Computed values

1. Mn4TaTi (P63mc, no. 186): PBEsol energy of formation -0.25 eV per atom
2. PdPt2Sb (P4/mmm, no. 123): r2SCAN reflectance (450 nm) 59 %, reflectance (550 nm) 63 %, reflectance (633 nm) 58 %, reflectance (650 nm) 56 %
3. cubic TiN(100) with an orthorhombic Y3Ge5(001) overlayer: r2SCAN+rVV10 work of separation 1.68 J/m², shortest distance across 2.09 Å, contact potential 1.66 eV
4. ScTe (P63/mmc, no. 194): PBEsol volume 24.3 Å³ per atom [observed: volume 24.71 Å³/atom (293 K, diffraction)]
5. LiMoO7P2 (P21, no. 4): r2SCAN+U and HSE06 elastic constant (C46) -16.3 GPa
6. SiO2 (I-42d): HSE06+BSE binding energy of the lowest direct exciton 1.323 eV, refractive index at 589 nm with excitons 1.539 [observed: SiO2 (amorphous): refractive index 1.46 (infrared); SiO2 (α-quartz, P3121): exciton binding energy 0.6 eV (single crystal, approximate, absorption edge minus first exciton peak)]
7. Ba3CaO6Pd (R-3c, no. 167): r2SCAN mean on site force constant (Ba) 109 N/m, mean on site force constant (Ca) 166 N/m, mean on site force constant (Pd) 504 N/m, mean on site force constant (O) 135 N/m
8. CdCu2S2SiTe2 (Fmm2, no. 42), substitutional F on the Te site, defect formation energy minimized over growth conditions: r2SCAN with HSE06 band edges formation energy with Fermi level at valence band top (charge +1) 0.68 eV, formation energy with Fermi level at valence band top (charge -1) 2.58 eV
9. SrCaZnGe (F-43m): r2SCAN electrons per atom (filled shells, Zn 3d) 10, band centre from the Fermi level (filled shells, Zn 3d) -7.73 eV, electrons per atom (filled shells, Ge 4s) 1.7, band centre from the Fermi level (filled shells, Ge 4s) -8.10 eV, electrons per atom (filled shells, Ge 4p) 4.1, band centre from the Fermi level (filled shells, Ge 4p) -1.69 eV
10. I2PdTe (P-1, no. 2): r2SCAN+rVV10 elastic constant (C44) 10.1 GPa, elastic constant (C55) 15.1 GPa, elastic constant (C66) 15.0 GPa, elastic constant (C14) 0.1 GPa, elastic constant (C15) -7.2 GPa, elastic constant (C16) -9.1 GPa
11. GaLiS4Zn2 (I-42m, no. 121), (100)-plane biaxial strain: -1.6%: HSE06 computed band gap 3.75 eV
12. Y3Au7Ge4 (C2/m): r2SCAN volume 19.5 Å³ per atom
13. Mg2N3Ta (C2/m, no. 12), substitutional W on the Ta site, defect formation energy minimized over growth conditions: r2SCAN with HSE06 band edges (remark: further charges may be stable) formation energy with Fermi level at valence band top (charge -1) 3.44 eV
14. Sr4CoFeO8 (Cmmm): r2SCAN+U electron density of states mass 1.2 m_e, effective density of conduction states at 300 K 3.3e+19 per cm³, distance to the next conduction band of its spin 0.09 eV, distance to the conduction bottom of the other spin 0.50 eV, hole mass 0.59 m_e, hole density of states mass 0.44 m_e
15. CrSiV2 (Ama2, no. 40): r2SCAN states at the Fermi level per eV per atom of its element (V 3d) 0.57, states at the Fermi level per eV per atom of its element (Cr 3d) 0.51, states at the Fermi level per eV per atom of its element (Si 3p) 0.053
16. BaO8V3 (P21/m, no. 11): HSE06 sizes of the largest moments within atomic spheres (V) 0.70 μB